The first ionization energy of the rhenium (Re) atom is 7.83 eV. For osmium (Os), the first ionization energy is 8.44 eV. For iridium (Ir), the first ionization energy is 8.97 eV. The element platinum (Pt) has a first ionization energy of 8.96 eV. In the gas phase, gold (Au) has a first ionization energy of 9.23 eV as a free atom. Tables give the first ionization energy of mercury (Hg) as 10.44 eV. For thallium (Tl), the first ionization energy is 6.11 eV. The measured first ionization energy of lead (Pb) is 7.42 eV. The first ionization energy of bismuth (Bi) is 7.29 eV. Tables give the first ionization energy of polonium (Po) as 8.42 eV.